Simulation summary

Calculations on melilite-type K$_2$CoV$_2$O$_7$ (at T = 300 K) with r2SCAN+U yield a κ$_{ph}$ with boundary scattering for 100 nm grains of 0.92 W/(m K) and a constant-volume heat capacity of 1.91 MJ/(m³ K).

Calculations on InSn$_4$ (space group Cmmm) with r²SCAN yield a volume-normalized absorption cross section of a small nanosphere in water (400–700 nm) of 4.3 μm²/μm³ and a volume-normalized absorption cross section of a small nanosphere in water (700–1350 nm) of 1.6 μm²/μm³.

With r²SCAN, we obtain for SrLuCuSe$_2$S (space group Cmcm) a calculated direct band gap of 1.65 eV.

Calculations on Cd$_4$OS$_3$ (space group I-42m) with HSE06 (remark: or more) yield a minimum vertical separation between the two lowest conduction bands near the CBM (HSE06) of 3 eV.

Calculations on TaNiCu (space group P-6m2) with r²SCAN yield a bare intraband plasma frequency ħω_p of 5.74 eV, an unscreened plasma energy (minimum over polarisation directions) of 5.19 eV, a lowest plasmon energy of 16.42 eV, a total solar absorptance of an opaque surface of 40 %, a luminous transmittance of a 10 nm thick film of 15 % and an energy width ΔE of the hyperbolic window of 0.00 eV.

Calculations on KNa$_2$P (space group Fm-3m) with r²SCAN yield an E$_{form}$ of -0.41 eV atom⁻¹.

Calculations on NaO$_2$Cl (space group C2/c) with DD-r2SCANH yield a calculated min. direct gap of 6.826 eV.

With self-consistent phonons (a learned potential corrected by r2SCAN, on DFT's structure as the potential relaxed it when warm), we obtain for A15 Ta$_3$Au (temperature: 300) a static frequency of the softest supercell mode at room temperature from SCPH with an r2SCAN-corrected MLIP of 30 1/cm, a static-limit frequency of the lowest-lying mode that doubles the unit cell, from SCPH at room temperature with a machine-learned potential corrected to the r2SCAN level of 30 1/cm, a static frequency of the lowest-lying zone-centre optic mode at room temperature by SCPH with an interatomic potential corrected to the r2SCAN level of 76 1/cm, a lattice anharmonicity σ for thermal plus zero-point displacements at room temperature by SCPH with an r2SCAN-corrected machine-learning force field of 0.18, a mean atomic volume at room temperature by SCPH with an r²SCAN-corrected machine-learned force field of 17.79 Å^3/atom and a vibrational free energy at room temperature from SCPH with an r2SCAN-corrected potential of -53.2 meV/atom. When it is measured, the volume is 17.78 Å³/atom (diffraction).